DFT results

AgZn2F6 (space group P42/mnm) | r2SCAN meta-GGA | energy above hull 38 meV/atom | cohesive energy 3.36 eV/atom | density 5.22 g/cm³
delta-AlO(OH) (space group Pmn21) | optB88-vdW | isotropic shear modulus 138 GPa | isotropic Young's modulus 323 GPa | isotropic Poisson's ratio 0.171 | elastic constant C11 407 GPa | elastic constant C12 71.1 GPa | elastic constant C13 96.7 GPa; vs lab value: shear modulus = 145.2 GPa (single crystal, Brillouin scattering)
VCr2 (space group Cmcm) | r2SCAN meta-GGA | bulk modulus 113 GPa
SrSnC (space group P4/nmm), same cell size and shape as SrSnN | TM | density of states within about 0.2 eV of the Fermi level 0.373 states/eV per atom
Sc3AsS (space group Pnma) | r2SCAN meta-GGA | mean Bader charge (Sc) 1.27 e | mean Bader charge (As) -2.02 e | mean Bader charge (S) -1.79 e
SrLaCu3 (space group Cmcm) | r2SCAN meta-GGA | bulk modulus 30 GPa
Y(CN2)F (space group P21/m) | r2SCAN meta-GGA | nearest neighbours (C–N) 1.21 Å | nearest neighbours (Y–F) 2.32 Å
SrCu2In2 (space group C2/m) | r2SCAN meta-GGA | quadrupole coupling size (Cu) 26.6 MHz | highest NQR line (Cu) 13.4 MHz | field gradient Vzz (In) -14.7 ×10²¹ V/m² | field gradient's asymmetry (In) 0.43 | quadrupole coupling size (In) 275 MHz | highest NQR line (In) 45.2 MHz